Calculated properties

With r2SCAN, we obtain for tetragonal YSbO4 [I41/a] an elastic stiffness C11 of 268 GPa, an elastic stiffness C12 of 128 GPa, an elastic stiffness C13 of 74.8 GPa, an elastic stiffness C33 of 218 GPa, an elastic stiffness C44 of 35.5 GPa and an elastic stiffness C66 of 27.5 GPa. With r2SCAN, we obtain for Pd2Pt3Ag [P-3m1] an average interband ε₂ between 800 and 2500 nm of 53. With r2SCAN, we obtain for tetragonal Ca5Pd2Pt [I4/mcm] a d_NN(Pd–Pd) of 2.68 Å, a d_NN(Ca–Pd) of 2.98 Å and a d_NN(Ca–Pt) of 3.17 Å. Calculations on tetragonal PtAuNiGa [P4/nmm] with HSE06 yield an atomic volume of 14.3 A^3/atom. With r2SCAN, we obtain for hexagonal Al5C3N [P63mc] (+1.5% biaxial strain in the (10-10) plane) an atomic volume of 11.5 A^3/atom. When unstrained Al5C3N (P63mc) is measured, the volume is 11.22 Å³/atom (diffraction). Calculations on monoclinic LuBiO4 [C2/c] (at 600 K) with r2SCAN yield a lattice thermal conductivity of 2.1 W/mK, a κ_L (isotopically pure) of 2.1 W/mK, a lattice thermal conductivity at a grain size of 100 nm of 1.8 W/mK, a lattice component of thermal diffusivity of 0.68 mm²/s, a C_V/V of 3.06 MJ/(m³ K) and a heat-capacity-weighted anharmonic phonon linewidth as a percentage of frequency of 6.4. With MACE-MPA-0 (machine-learned potential), we obtain for monoclinic La2CoRh2Ni [C2/m] (+1.6% uniaxial strain along [010], other dimensions held) a strain energy of 2.187 meV per atom and a longitudinal stress in uniaxial tension (+) or compression (−) of 2.404 GPa. Calculations on Pd5GeSi [P4/mmm] with r2SCAN yield an elastic stiffness C11 of 245 GPa, an elastic stiffness C12 of 164 GPa, an elastic stiffness C13 of 132 GPa, an elastic stiffness C33 of 256 GPa, an elastic stiffness C44 of 74.5 GPa and an elastic stiffness C66 of 95.1 GPa. With HSE06, we obtain for neutral Ge on the Y site in monoclinic YGe [C2/c] (32-atom cell, Ge-rich) (remark: doubtful: it includes the strain energy of another functional's geometry) a defect formation energy of 1.17 eV. Calculations on a Sn atom occupying a Si lattice site in hexagonal Co3Si [P63/mmc] (1 in 6) with HSE06 (remark: doubtful: the cell isn't fully relaxed) yield a DOS within ~0.4 eV of E_F of 0.297 states/eV per atom, a spin polarization ratio near the Fermi energy of -15.03 %, a net magnetic moment of the simulation cell (spin only) of 31.62 Bohr magnetons and a maximum local spin moment of 1.901 Bohr magnetons. Calculations on cubic ScLaAgCu [F-43m] with PET-OMat-S (machine-learned potential) yield an enthalpy of formation of -0.15 eV/atom. With r2SCAN, we obtain for orthorhombic PdPt2Cu2 [Cmmm] an average interband ε₂ between 800 and 2500 nm of 48.